{"compound": "tetragonal PtAu2Cu4", "space_group": "I4/mmm, tetragonal", "method": "hybrid DFT (HSE06)", "calculated energy gap [eV]": 0.0}
{"compound": "monoclinic Ag2NpO2(PO4)2", "space_group": "C2/m, monoclinic", "method": "hybrid DFT (HSE06)", "calculated minimum direct band gap [eV]": 2.39}
{"compound": "Rh2CuZn8", "space_group": "Immm", "method": "DFT (r2SCAN)", "resistivity × MFP, worst axis [×10⁻¹⁶ Ω m²]": 27.1}
{"compound": "cubic Ti3NbN4", "space_group": "Pm-3m, cubic", "system": "at 300 K", "method": "DFT (r2SCAN)", "median phonon MFP for thermal transport [nm]": 150, "median phonon group velocity (heat-carrying modes) [km/s]": 4.2, "median relaxation time of heat-carrying phonons [ps]": 39}
{"compound": "(001)-oriented tetragonal Hf2NiRuSb2 surface", "space_group": "I-42d, tetragonal", "system": "top layer NiRu, then Hf2Sb2", "method": "DFT (r2SCAN)", "E_vac − EF [eV]": 3.6}
{"compound": "delafossite AgCrO2", "space_group": "R-3m, rhombohedral", "method": "r2SCAN+U", "net magnetization [μB per atom]": 0.0}
{"compound": "monoclinic C2H6Zn", "space_group": "P21/c, monoclinic", "system": "at 0.5 GPa", "method": "DFT (LDA)", "effective mass of electrons [m_0]": 0.67}
{"compound": "Ba3BiSb2O9", "space_group": "P-3m1", "method": "DFT (r2SCAN)", "CIE 1976 lightness": 46, "CIELAB red-green coordinate a*": 0.00, "CIELAB b* (+ yellow, − blue)": -21, "CIELAB chroma": 21}
{"compound": "trigonal Hf10Ga6N", "space_group": "P-31m, trigonal", "method": "v2-sregTM", "calculated energy gap [eV]": 0.0}
{"compound": "Eu3MgTa2O9", "space_group": "P-3m1", "method": "DFT (r2SCAN)", "electric field gradient Vzz at Mg [×10²¹ V/m²]": -0.129, "Mg quadrupolar asymmetry parameter ηQ": 0.00, "magnitude of e²qQ/h at the Mg site [MHz]": 0.619, "maximum magnesium nuclear quadrupole resonance (NQR) frequency [MHz]": 0.186, "electric field gradient Vzz at Ta [×10²¹ V/m²]": 2.26, "Ta quadrupolar asymmetry parameter ηQ": 0.00}
{"compound": "orthorhombic Bi2Sb", "space_group": "Imma, orthorhombic", "method": "r2SCAN+rVV10", "intraband plasma frequency for a-axis polarisation [eV]": 1.69, "unscreened plasma frequency along b [eV]": 4.14, "c-axis plasma frequency [eV]": 1.54, "maximum plasma frequency over all directions [eV]": 4.14}
{"compound": "tetragonal Ni6SnSb", "space_group": "P4/mmm, tetragonal", "method": "DFT (r2SCAN)", "density [g/cc]": 9.76, "E_hull (compound itself excluded from the hull) [meV/atom]": 64, "E_coh [eV atom⁻¹]": 4.26, "total DOS at the Fermi energy [per eV per atom]": 0.66}
{"compound": "triclinic InV3O8", "space_group": "P1, triclinic", "method": "r2SCAN+U", "oxygen 2p occupation number per atom": 4.8, "centre of gravity of the occupied O 2p states with respect to the top of the valence band [eV]": -4.05}
{"compound": "white tin (Sn)", "system": "+2.4% biaxial strain in the (100) plane", "measured": "unstrained Sn (I41/amd): volume = 27.05 Å³/atom (diffraction)", "method": "DFT-PBEsol", "cell volume per atom [Å³/atom]": 27}
{"compound": "rhombohedral Na4InIr3S8", "space_group": "R-3m, rhombohedral", "method": "r2SCAN with spin–orbit coupling", "r2SCAN band gap with spin-orbit coupling [eV]": 1.40}
{"compound": "tetragonal copper nitroprusside (FeCuC5N6O)", "system": "+1.6% biaxial strain in the (110) plane", "method": "MACE-MPA-0 (machine-learned potential)", "cell volume per atom [Å³/atom]": 20}
{"compound": "tetragonal La3SnN2", "space_group": "I4/mmm, tetragonal", "method": "AM05", "cell volume per atom [Å³/atom]": 24}
{"compound": "rhombohedral Zr3N2", "space_group": "R-3c, rhombohedral", "method": "DFT (LDA)", "calculated energy gap [eV]": 0.0}
{"compound": "orthorhombic BaZn2O3", "space_group": "Immm, orthorhombic", "system": "no spin", "method": "DFT (r2SCAN)", "calculated minimum direct band gap [eV]": 2.64}
{"compound": "orthorhombic K6GaP5", "space_group": "Pmmn, orthorhombic", "method": "hybrid DFT (HSE06)", "calculated energy gap [eV]": 0.7}
{"compound": "c-TiS2", "method": "DFT-PBEsol", "G_VRH [GPa]": 31.50, "polycrystalline Young's modulus (Hill) [GPa]": 78.79, "elastic modulus C11 [GPa]": 82.76, "elastic modulus C12 [GPa]": 37.58, "elastic modulus C44 [GPa]": 39.36, "ν_VRH": 0.251}
{"compound": "tetragonal V2Co3", "space_group": "I4/mmm, tetragonal", "method": "DFT (r2SCAN)", "a [Å]": 2.539, "c [Å]": 17.75, "density [g/cc]": 8.092, "average distance from each atom to its closest neighbor [Å]": 2.463, "shortest center-to-vertex distance in the V coordination polyhedron [Å]": 2.499, "distance from vanadium to the furthest atom in its first coordination sphere [Å]": 2.610}
{"compound": "wurtzite InN", "space_group": "P63mc", "measured": "formation enthalpy = -21 kJ/mol (wurtzite, 298 K)", "method": "revPBE", "formation energy [eV atom⁻¹]": 0.2}
{"compound": "rhombohedral Ti2GaC", "space_group": "R-3m, rhombohedral", "method": "PET-MAD-S 1.6 (machine-learned potential)", "lowest optical phonon frequency at Γ (imaginary shown as negative) [cm-1]": 136.4}